Pd6FeMn [P4/mmm, tetragonal]
functional: DFT (r2SCAN)
resistivity times mean free path along worst axis: 11.4 ×10⁻¹⁶ Ω m²
spin polarisation of current: 47 %

Li3AcAs2 [P-3m1]
functional: SevenNet-l3i5 (machine-learned potential)
remark: without LO-TO splitting
highest zone-center phonon frequency: 316 cm⁻¹

Ga3Hg3Te2SeI3 [P31m, trigonal]
functional: PET-OMat-S+D3(BJ) (machine-learned potential)
lowest optical phonon at the zone centre (negative if imaginary): 26.50 cm⁻¹

Al3Hg3S3I2Br [P31m, trigonal]
functional: optB88-vdW
longitudinal speed of sound in a polycrystal: 2.618 km/s
transverse speed of sound in a polycrystal: 1.451 km/s
elastic Debye temperature: 155.8 K

Cs2LiSb [Cmcm], (010) surface, 17.5 Å film
functional: hybrid DFT (HSE06)
calculated band gap: 0.76 eV

LaCu2In5 [Immm]
functional: DFT (r2SCAN)
resistivity times mean free path along worst axis: 26.6 ×10⁻¹⁶ Ω m²

Au7P10I [P-31m, trigonal]
functional: DFT (r2SCAN)
energy above hull: 0.0 meV/atom
cohesive energy: 3.47 eV/atom
density: 8.03 g/cm³
formation energy with spin-orbit coupling: -0.191 eV/atom

ScPSe3S [P-1, triclinic]
functional: r²SCAN+rVV10
field gradient Vzz (S): 17.5 ×10²¹ V/m²
field gradient's asymmetry (S): 0.11
quadrupole coupling size (S): 29.3 MHz
highest NQR line (S): 14.7 MHz

Al2Ni2Ge2O9 [P-3c1, trigonal]
functional: r²SCAN+U
density: 5.57 g/cm³
energy above competing phases: 77 meV/atom

A-site-ordered perovskite BaLaCo2O6 [P4/mmm]
functional: DFT (r2SCAN)
largest atomic moment: 1.98 μB
magnetisation: 0.48 T
size of the spin polarisation at Fermi level: 43 %
lead of parallel spins over the best other order: 81 meV per magnetic atom
expt.: saturation moment per atom = 0.4 μB (5 K, SQUID magnetometry)

NbScN2 [P6_3/mmc, hexagonal]
functional: DFT (r2SCAN)
volume: 10.8 Å³ per atom

K3OI (100) on YN (100)
functional: r²SCAN+rVV10
work of separation: 0.84 J/m²
shortest distance across: 2.19 Å
interface dipole: -1.99 eV

CsS (101) on cubic CdSe (110), coincidence cell 2
functional: r²SCAN+rVV10
work of separation: 0.169 J/m²
shortest distance across: 3.62 Å
interface dipole: -1.94 eV

HfK2BaSe3S [P1, triclinic]
functional: MACE-MPA-0 (machine-learned potential)
formation energy: -1.52 eV per atom

MoCrP8 [C2, monoclinic]
functional: DFT (LDA)
remark: doubtful: it includes the strain energy of another functional's geometry
formation energy: -0.38 eV per atom

film of MoN (10-10) on CaCN2 (01-12)
functional: r²SCAN+rVV10 with HSE06 band edges
remark: this method failed a lab check: a barrier's change between two metals on one substrate
electron barrier: 2.03 eV
hole barrier: 2.82 eV